DFT results

Compound & Space group & Case & Theory & Remark & Result & lab value \\
\hline
GdLiSe2 & R-3m & - & r2SCAN & - & net moment 0.00 μB/atom & - \\
As2CCsK & Cm & superlattice with a 1 + 1 repeat & LDA & doubtful & mean electron mass 1.11 m_e & - \\
Mn2O24P6V3W & P1 & - & r2SCAN+U & - & electron density of states mass 15 m_e; effective density of conduction states at 300 K 1.5e+21 per cm³; distance to the next conduction band of its spin 0.01 eV; hole mass 11 m_e; hole density of states mass 7.3 m_e; effective density of valence states at 300 K 4.9e+20 per cm³ & - \\
film of hexagonal Ti(0001) on tetragonal HfO2(100), lattice match 4 & - & - & r2SCAN+rVV10 with HSE06 band edges & this method failed a lab check: a barrier's change between two metals on one substrate & electron barrier 1.07 eV; hole barrier 5.23 eV & - \\
AsPSiZn & Cc & - & r2SCAN & - & field gradient Vzz (As) -14.3 ×10²¹ V/m²; field gradient's asymmetry (As) 0.77; quadrupole coupling size (As) 108 MHz; highest NQR line (As) 59.0 MHz; field gradient Vzz (P) -5.33 ×10²¹ V/m²; field gradient's asymmetry (P) 0.92 & - \\
ordered Cs1.5Rb0.5Te & P-4m2 & +0.75% (001) biaxial strain & vdW-DF3-opt1 & - & energy relative to the unstrained cell 0.356 meV/atom; mean in-plane stress, positive in tension 0.140 GPa & - \\
monoclinic PdSe2 & - & T = 300 K & r2SCAN & - & lattice thermal conductivity 8.3 W/(m K); isotopically pure lattice thermal conductivity 8.6 W/(m K); lattice thermal conductivity in 100 nm grains 5.3 W/(m K); lattice thermal diffusivity 4.4 mm²/s; isochoric heat capacity 1.87 MJ/(m³ K); heat capacity weighted anharmonic linewidth percent of frequency 0.63 & PdSe2 (Pbca): thermal conductivity 25.35 W/(m K) (nanostructure, 7.2 nm, in the basal plane, 295 K, micro-Raman thermometry) \\
Tm3B5O12 & Pmna & interstitial O & r2SCAN with HSE06 band edges & 4f levels left out & transition level above valence band (+2/+1) 0.67 eV; transition level below conduction band (+2/+1) 6.50 eV; transition level above valence band (+1/0) 1.05 eV; transition level below conduction band (+1/0) 6.12 eV; transition level above valence band (0/-1) 3.49 eV; transition level below conduction band (0/-1) 3.68 eV & - \\
CSi & P3m1 & As atom occupying a Si lattice site, Wyckoff position 1b at (1/3, 2/3, 0.6) & HSE06 & - & transition level above valence band (+1/0) 2.58 eV; transition level below conduction band (+1/0) 0.05 eV & CSi (4H, P63mc): defect level below the conduction band 127 meV, or 0.127 eV (for As, donor, cubic site) \\
La2O7Zr2 & Fd-3m & interstitial H atom, Δμ at the growth limit of lowest defect ΔH_f & r2SCAN with HSE06 band edges & further charges may be stable & formation energy with Fermi level at valence band top (charge +1) -1.96 eV; formation energy with Fermi level at valence band top (charge -1) 4.61 eV & - \\
CoRh3V2 & Cmmm & - & r2SCAN & - & permittivity at 633 nm (ε1) -5.9; permittivity at 633 nm (ε2) 45 & - \\
CaSi2Zn2 & I4/mmm & - & r2SCAN & - & states at the Fermi level per eV per atom of its element (Ca 3d) 0.14; states at the Fermi level per eV per atom of its element (Zn 3d) 0.008; states at the Fermi level per eV per atom of its element (Si 3p) 0.16 & - \\
C10H6B2N4F4 & C2/m & - & r2SCAN+rVV10 & - & energy above hull 389 meV/atom; cohesive energy 5.36 eV/atom; density 1.76 g/cm³ & - \\
CsI3Mg & P63/mmc & - & r2SCAN+rVV10 shifted to the HSE06 gap & - & refractive index at 589 nm (across c) 1.99; refractive index at 589 nm (along c) 1.98 & - \\
CoNiPtSi3 & Pm & - & HSE06 & doubtful: it includes the strain energy of another functional's geometry & energy of mixing from CoNi2Si3 and CoPt2Si3 in the P21/m structure 6.726 meV/atom & - \\
NaFe2(SO3)2(OH)·H2O & P-1 & - & r2SCAN+U+rVV10 & - & elastic constant (C45) 0.0 GPa; elastic constant (C46) 0.9 GPa; elastic constant (C56) -6.8 GPa & - \\
C14H10O5 & P-1 & - & r2SCAN+rVV10 & - & mean Bader basin volume (C) 8.9 Å³; mean Bader basin volume (H) 5.2 Å³; mean Bader basin volume (O) 15.7 Å³ & - \\
Ca2NSnZn & P4/mmm & - & HSE06 & - & calculated band gap 0.00 eV & - \\
In2Ir3MgRu3Sn3 & Imm2 & - & PBEsol & - & energy of formation -0.14 eV/atom & - \\
Ba2InRh & Cm & - & r2SCAN+rVV10 & - & density 5.21 g/cm³ & - \\
Ba2BiSe4 & Pbam & - & r2SCAN+rVV10 & - & wavelength (dip in reflectance) 730 nm; reflectance (dip in reflectance) 13 % & - \\
Li2ZrGeN2O2 & Pmm2 & - & LDA & - & calculated band gap 0.80 eV & - \\
MoN3Y & Cmcm & - & r2SCAN & - & elastic constant (C44) 51.5 GPa; elastic constant (C55) 78.9 GPa; elastic constant (C66) 68.6 GPa & - \\
Al2Mo3Si4 & C2 & - & r2SCAN & - & calculated band gap 0.00 eV & - \\
Ag2InSb & Pmmm & - & SevenNet-l3i5 (machine-learned potential) & without LO-TO splitting & top optical phonon 132 cm-1 & - \\
InGa4P2Sb3 & R3m & on the lattice of InGa4P2As3 & r2SCAN & - & mean distance to the nearest neighbour 2.385 Å; mean distance from the Sb site to its 4 nearest neighbours 2.512 Å & - \\
S5Ta3 & P1 & - & r2SCAN & - & elastic constant (C11) 166 GPa; elastic constant (C12) 55.9 GPa; elastic constant (C13) 55.2 GPa; elastic constant (C22) 218 GPa; elastic constant (C23) 58.6 GPa; elastic constant (C33) 198 GPa & - \\
C10H12O4 & P-1 & - & r2SCAN+rVV10 & - & energy above hull 228 meV/atom; cohesive energy 4.80 eV/atom; density 1.42 g/cm³ & - \\
Ca8Mg & I4/mmm & - & r2SCAN & - & energy of formation 0.00 eV/atom & - \\
AgCaRh & Imma & - & r2SCAN & - & interband ε2 (0.5 eV) 63; interband ε2 (0.75 eV) 41; interband ε2 (1 eV) 33; interband ε2 (1.25 eV) 27; interband ε2 (1.5 eV) 21; interband ε2 (2 eV) 17 & - \\
B2BaO5Zn & C2 & - & r2SCAN & - & largest Pockels coefficient 2.89 pm/V; largest n3r 14.4 pm/V; largest n3r over the permittivity along the field 1.86 pm/V & - \\
Cr4NiS8Zn & F-43m & - & r2SCAN & - & volume 17.5 Å³/atom & - \\